| compound | space group | method | result | experimental value |
|---|---|---|---|---|
| monoclinic CrHBr$_4$ | C2/c | HSE06 hybrid DFT | sizes of the largest moments within atomic spheres (Cr) 2.92 μB | - |
| tavorite-type iron(III) sulfate fluoride | P$\bar{1}$ | HSE06 hybrid DFT | sizes of the largest moments within atomic spheres (Fe) 4.08 μB | Fe(SO4)F (C2/c): ordered moment 4.32 μB (for Fe, at 2 K, by neutron diffraction) |